Computed values

Calculations on In (I41/acd) with r2SCAN meta-GGA yield a principal EFG component V$_{zz}$ at the In site of 6.49 ×10²¹ V/m², an electric field gradient asymmetry η at the indium nucleus of 0.71, a magnitude of the In quadrupole coupling constant of 121 MHz and a highest zero-field quadrupole resonance frequency of the In nuclei of 19.4 MHz. In experiments on In (I4/mmm), the quadrupole coupling is 45.24 MHz (for In, for ¹¹⁵In, at 4.2 K, by nuclear quadrupole resonance, on a polycrystal).